Crystal, Symmetry, System, Functional, Remark, Result, expt.
orthorhombic Cu2ZnGeSe2S2, "Fmm2, No. 42", -, r²SCAN, -, shear modulus μ 33.3 GPa; Young's modulus E 86.9 GPa; lateral contraction ratio ν 0.31; density ρ 5.04 g cm⁻³; B 74.9 GPa; elastic anisotropy (universal index) 0.80, -
tetragonal Li2MnOF3, "P41, No. 76", -, r²SCAN+U, -, magnetic polarization J 0.65 T, -
rhombohedral ordered Ga0.6Al0.4P0.8As0.2, "R3m, No. 160", "+1.5% biaxial strain in the (0001) plane, other dimensions held", HSE, -, nearest-neighbor distance averaged over all atoms 2.388 Å; shortest center-to-vertex distance in the Ga coordination polyhedron 2.379 Å; maximum first-shell bond length around gallium 2.466 Å, -
ilmenite-structured zinc metatitanate (10−14) with a copper (111) overlayer, -, -, r²SCAN+rVV10, -, interfacial separation 1.48 Å, -
monoclinic Ge3AsP2, "C2/m, No. 12", -, HSE, -, calculated energy gap 1.09 eV, -
rhombohedral ordered Mg2NBr0.5I0.5, "R-3m, No. 166", -, r²SCAN, -, CBM effective mass 0.21 m0, -
orthorhombic HfTi6In, "Amm2, No. 38", -, r²SCAN, -, total magnetic moment per atom 0.00 Bohr magnetons per atom, -
rhombohedral SrPtZn2, "R3m, No. 160", -, r²SCAN, -, number of electrons in occupied 5d states per Pt atom 9.5; centroid of the occupied Pt 5d PDOS (E_F = 0) -3.26 eV; number of electrons in occupied 3d states per Zn atom 10; centroid of the occupied Zn 3d PDOS (E_F = 0) -7.47 eV, -
monoclinic Pd4AuSn, "C2/m, No. 12", -, r²SCAN, -, "mean ε2 over 800–2500 nm (interband only, no Drude term) 34", -
orthorhombic BaSr2O3, "Immm, No. 71", "Sr on the Ba site (Sr_Ba), in the growth that favours it most", r²SCAN with HSE06 band edges, "Its formation energy is below zero at every Fermi level, so either the crystal takes up this defect in bulk, or a competing phase that would limit it isn't listed", "E_f(q = 0, E_F = E_VBM) -0.24 eV", -
triclinic calcium manganese diphosphate, "P-1, No. 2", -, r²SCAN+U, -, second-order elastic constant C24 3.7 GPa; second-order elastic constant C25 -2.4 GPa; second-order elastic constant C26 -24.4 GPa; second-order elastic constant C34 17.8 GPa; second-order elastic constant C35 1.2 GPa; second-order elastic constant C36 6.7 GPa, -
tetragonal Mg8HfPd40Sb7, "I4/mmm, No. 139", -, r²SCAN, -, density ρ 9.64 g cm⁻³; formation energy ΔE_cp relative to the most competing phases 36 meV per atom; cohesion energy 4.11 eV atom⁻¹; N(E_F) 0.25 per eV per atom, -
tetragonal Ba2HfO4(100) surface, "I4/mmm, No. 139", Ba2HfO4 termination above Ba2HfO4, r²SCAN, -, surface energy γ 1.02 J m-2, -
tetragonal Ti2TaSb, "P4/mmm, No. 123", -, r²SCAN, -, DOS at the Fermi level (SOC included) 0.67 per eV per atom, -
orthorhombic Y2FeRhGa4, "Amm2, No. 38", -, r²SCAN, -, total magnetic moment per atom 0.00 Bohr magnetons per atom, -
trigonal ZnAt2, "P-3m1, No. 164", -, BEEF-vdW, -, CBM effective mass 0.14 m0, -
rhombohedral CaLaNS, "R3m, No. 160", -, r²SCAN, -, second-order elastic constant C11 136 GPa; second-order elastic constant C12 71.6 GPa; second-order elastic constant C13 49.4 GPa; second-order elastic constant C33 146 GPa; second-order elastic constant C44 46.9 GPa; second-order elastic constant C14 -8.1 GPa, -
MgCd4Te5, I-4m2, -, r²SCAN+rVV10, -, electric field gradient V_zz at Mg 0.143 ×10²¹ V/m²; EFG asymmetry (Mg) 0.00; size of the Mg NMR quadrupolar coupling C_Q 0.690 MHz; frequency of the uppermost Mg NQR line 0.207 MHz, -
triclinic C2H16N4O18P2U2, "P-1, No. 2", -, r²SCAN+rVV10, -, ΔE(VB1–VB2) 0.01 eV, -
CaLa2N2, Immm, -, r²SCAN, -, Re(ε) at 633 nm 3.0; imaginary relative permittivity (2nk) at 633 nm 3.6, -
hcp Tc, P63/mmc, -, r²SCANh, -, V/N 14.0 Å3/atom, volume = 14.30 Å³/atom (diffraction)
monoclinic Ti2Rh2Zn3, "C2/m, No. 12", -, r²SCAN, -, number of electrons in occupied 3d states per Ti atom 3.0; centroid of the occupied Ti 3d PDOS (E_F = 0) -2.06 eV; number of electrons in occupied 4d states per Rh atom 8.5; centroid of the occupied Rh 4d PDOS (E_F = 0) -2.96 eV; number of electrons in occupied 3d states per Zn atom 10; centroid of the occupied Zn 3d PDOS (E_F = 0) -7.54 eV, -
hexagonal In3As2Sb, "P63mc, No. 186", -, DFT-LDA, -, formation energy from the elements -0.15 eV atom⁻¹, -
4H-SiC, P63mc, vacancy of Si next to a vacancy of Si, HSE, v_Si–v_Si(-1) can rearrange into a lower defect; the host may rearrange around v_Si–v_Si(-1); v_Si can rearrange into a lower defect, binding energy for (Va_Si-Va_Si)′ from Va_Si′ + Va_Si^{×} (positive means attraction) 0.14 eV, -
Li2IrTeSe5, P1, -, r²SCAN, the magnetic order is undecided, max. atomic moment 0.14 μ_B; magnetic polarization J 0.04 T; Fermi-level spin polarization magnitude 23 %; energy by which FM order is favored over the best competing order 4 meV per magnetic atom, -
hexagonal KZnBe3F9, "P-6c2, No. 188", -, r²SCAN, signs depend on the cell's orientation, electro-optic tensor element r22 -0.41 pm/V, -
trigonal KMnTc2O8, "P-3m1, No. 164", -, r²SCAN, -, formation energy from the elements -1.73 eV atom⁻¹, -
tetragonal MgIr2Si2, "P4/nmm, No. 129", -, r²SCAN, -, number of electrons in occupied 5d states per Ir atom 8.2; centroid of the occupied Ir 5d PDOS (E_F = 0) -3.78 eV; number of electrons in occupied 3p states per Si atom 2.9; centroid of the occupied Si 3p PDOS (E_F = 0) -4.88 eV, -
orthorhombic Ag3BiSe4, "Amm2, No. 38", -, GGA-PBEsol, -, density of states within about 0.4 eV of the Fermi energy 0.528 states/eV per atom; ΔE vs. I-42m order -1.281 meV per atom, -
cubic MgScIrNi, "F-43m, No. 216", -, GGA-PBEsol, -, density of states within about 0.2 eV of the Fermi energy 0.368 states/eV per atom; mean magnitude of the group velocity on the Fermi surface 4.203 10⁵ m/s; arithmetic mean of the Voigt and Reuss shear moduli 49.06 GPa; polycrystalline Young's modulus (Hill) 131.6 GPa; C11 169.2 GPa; C12 122.3 GPa, -
orthorhombic KAu4Sn6, "Fddd, No. 70", -, r²SCAN, -, B_0 64 GPa, -
rhombohedral CaSn4Se5, "R-3m, No. 166", +3.6% shear strain between [0001] and [11-20], r²SCAN, -, strain energy 5.062 meV per atom; shear stress component 1.641 GPa, -